PtCoO2 (space group No. 166), +2.25% [1-100]/[0001] shear strain | HISS | calculated band gap: 0.00 eV; vs experiment: unstrained PtCoO2 (delafossite 3R, R-3m): band gap 0 eV (metallic, no gap)
ScPt2Hg (space group No. 123) | WC+SOC | calculated band gap: 0.00 eV
BaMgF4 (space group No. 36) | LAK | calculated band gap: 7.88 eV; vs experiment: optical gap 9.5 eV (absorption onset from transmission and excitation spectra)
Li7PaO6 (space group No. 1) | HSE | calculated band gap: 5.53 eV
Sr7LaIr4Nb4O24 (space group No. 1) | r²SCAN | calculated band gap: 0.00 eV
CoAu4Zn5 (space group No. 123) | r²SCAN | calculated band gap: 0.00 eV
Bi3Sb2 (space group Cm) | HSE | calculated band gap: 0.00 eV
HfZrRh6 (space group P4/mmm), on the lattice of HfNbRh6 | GGA-PBEsol | calculated band gap: 0.00 eV
h-YFeO3 (space group No. 185) | HSE | calculated band gap: 3.05 eV; vs experiment: YFeO3 (Pnma): band gap 2.6 eV (n-type)
Ga7P5As2 (space group No. 119), lattice parameters set to In7P5As2 values | HSE | calculated band gap: 0.34 eV
Ru2NiCuAl4 (space group No. 47) | r2SCAN-L | calculated band gap: 0.00 eV
RbTlBeF4 (space group No. 11) | HSE | calculated band gap: 6.10 eV
CaCl2 (space group Pbcn) | HSE | calculated band gap: 7.11 eV; vs experiment: CaCl2 (Pnnm): band gap 10.5 eV (single crystal, XPS and quantum yield)
ScGaAlN3 (space group No. 44), under 7.5 GPa pressure | GW (G0W0 from r2SCAN) | calculated band gap: 3.10 eV
Nb4WCN4 (space group P-6m2) | HSE12s+SOC | calculated band gap: 0.00 eV
Ti2NbBi (space group P4/mmm) | HSE | calculated band gap: 0.00 eV
CsNaCdO2 (space group No. 12) | DFT-LDA | calculated band gap: 1.08 eV
Sr2NiTeO6 (space group No. 87) | r²SCAN (remark: not the ground state) | calculated band gap: 1.75 eV; vs experiment: Sr2NiTeO6 (C2/m): band gap 3.71 eV (powder, 298 K, diffuse reflectance)
HfSc2Pt2Ag3 (space group No. 38) | OFR2 | calculated band gap: 0.00 eV
Mg6SeO5 (space group No. 157) | BLYP | calculated band gap: 2.74 eV
ZrPd2O6 (space group P-31m) | MS2 | calculated band gap: 1.77 eV
Ba2Sn3S8 (space group No. 12) | HSE | calculated band gap: 1.95 eV
Sr2RhZn (space group R3m) | r2SCAN+rVV10 | calculated band gap: 0.00 eV
Cd4Se3S (space group No. 31) | HSEsol | calculated band gap: 1.62 eV
Sr3Au4Bi4 (space group No. 71) | r2SCAN+rVV10 | calculated band gap: 0.00 eV
SrPt3B (space group P4mm) | GGA-PBEsol | calculated band gap: 0.00 eV
PtCuSn6 (space group No. 148), lattice parameters set to PtAgSn6 values | HSE | calculated band gap: 0.00 eV
BaIr (space group No. 166), under 2 GPa pressure | HSE | calculated band gap: 0.00 eV
KTaP2 (space group No. 122) | LAK | calculated band gap: 1.13 eV
Bi7Ta3O18 (space group C2/m) | HSE | calculated band gap: 3.55 eV
SrMg2Ag4, (100) surface slab, roughly 11 angstroms thick, using the ordered phase's crystallographic axes, outermost silver atoms replaced by zinc | GGA-PBEsol | calculated band gap: 0.00 eV
Zr5NiSb3 (space group No. 193) | r²SCAN | calculated band gap: 0.00 eV